Simulation summary

* Ba2Y2Co4O11 (P4/mmm): DFT-r2SCAN largest local moment 2.42 μB, magnetization 0.05 T, Fermi-level spin polarization magnitude 95 %, energy advantage of parallel spin alignment over the best alternative arrangement -103 meV per magnetic atom
* Al2W3Nb3 (R32, #155): DFT-r2SCAN average volume per atom 16.3 Å^3/atom
* SnGeO4 (P21/c), (001) surface, 7.7 Å film: DFT-PBE surface ionization potential (IP) 7.21 eV
* Ru (Fm-3m), (110) surface, 9.4 Å film: DFT-PBE work function Φ 4.34 eV [measured: Ru (hcp, P63/mmc): work function 4.52 eV (photoelectric)]
* Ta2SrCl12 (I4_1/a, #88), NSP calculation: r2SCAN+rVV10 average volume per atom 31.0 Å^3/atom
* Cu3CsO4 (Cmmm, #65): DFT-PBE ρ 4.30 g/cm3, decomposition energy (negative if stable) 101 meV atom⁻¹, atomization energy per atom 3.66 eV per atom
* AlB2As3 (I-4m2, #119): DFT-PBE Voigt–Reuss–Hill shear modulus 75.43 GPa, Hill Young's modulus E_H 180.4 GPa, elastic tensor component C11 208.4 GPa, elastic tensor component C12 22.82 GPa, elastic tensor component C13 56.54 GPa
* K3SeS2 (P31m): DFT-HSE06 calculated E_gap 2.11 eV
* Sn5Ca6Si7O30 (P-1, #2): r2SCANh calculated SOC-corrected band gap 5.24 eV, decomposition energy (negative if stable) 18 meV atom⁻¹
* InBr (Cmcm): DFT (LDA) hole conductivity effective mass (directional harmonic mean) 0.215 m₀
* TiSiC2 (R3m, #160), uniaxially strained by +2% along [1-100]: DFT-PBEsol Voigt–Reuss–Hill shear modulus 67.46 GPa, Hill Young's modulus E_H 180.1 GPa, strain energy per atom 4.074 meV atom⁻¹, uniaxial stress σ (positive in tension) 5.767 GPa, Poisson's ratio ν_H in the Hill approximation 0.335
* MnB2O4 (Pc), double counting: following, kelvin: 600: PBEsol+DMFT at 600 K magnetic-ion contribution to the states at the poorer edge of the DMFT gap (0 if there is no gap or a wide band sets it) 65 %, average long-lived magnetic moment of the Mn atoms from DMFT 4.9 μB
* K2Ni3Se4 (Fmmm): DFT-r2SCAN net magnetization 0.00 μB/atom
* CsSO3F (Ima2): DFT-HSE06 formation enthalpy -1.92 eV per atom
* rock-salt TiC (Fm-3m), -0.5% uniaxial strain along [111]: GFN1-xTB (tight binding) average volume per atom 9.8 Å^3/atom [measured: unstrained TiC (Fm-3m): volume 10.13 Å³/atom (diffraction)]
* H4MgCdO4 (C2/m, #12): PBE+D3(BJ) (remark: doubtful) hole conductivity effective mass (directional harmonic mean) 1.207 m₀
* Cu5KS3 (P2/m, #10): DFT-HSE06 calculated minimum direct band gap 1.13 eV
* YMgSi (I4/mmm): DFT-r2SCAN ρ 3.59 g/cm3, decomposition energy (negative if stable) 30 meV atom⁻¹, atomization energy per atom 4.12 eV per atom, D(E_F) 0.35 per eV per atom
* MgGeN2 (P3m1, #156), -3% (0001) biaxial strain: DFT-r2SCAN strain energy per atom 25.71 meV atom⁻¹, ⟨σ_∥⟩ (tension positive) -11.86 GPa
* Al2CuNi (P4/mmm, #123): BLYP average volume per atom 13.2 Å^3/atom
* MnCoCa2O5 (Pnma, #62): r2SCAN+U average volume per atom 12.1 Å^3/atom
* Zr2MnLi2Cl12 (P312, #149): a learned potential, quasi-harmonic to first order, on a structure that the potential relaxed and DFT didn't direction-averaged linear CTE at 300 K (MLIP) 24.8 10⁻⁶/K, mean Grüneisen constant at 300 K using a machine-learned force field 1.42, MLIP-predicted isochoric thermal pressure coefficient at 300 K 2.45 MPa/K, MLIP-predicted coefficient of thermal expansion α_a at 300 K 25.1 10⁻⁶/K, α_b (300 K, MLIP) 25.1 10⁻⁶/K, thermal expansion coefficient along the c axis at 300 K from a machine-learned potential 24.2 10⁻⁶/K
* TiCu2Tl2Te4 (C222, #21): r2SCAN+rVV10 ρ 7.18 g/cm3, decomposition energy (negative if stable) -11 meV atom⁻¹, atomization energy per atom 3.55 eV per atom
* alpha-quartz SiO2 (P3121), +1.2% biaxial strain in the (0001) plane: HSE06@PBE calculated E_gap 7.61 eV [measured: unstrained SiO2 (quartz, P3121): band gap 9.0 eV (approximate)]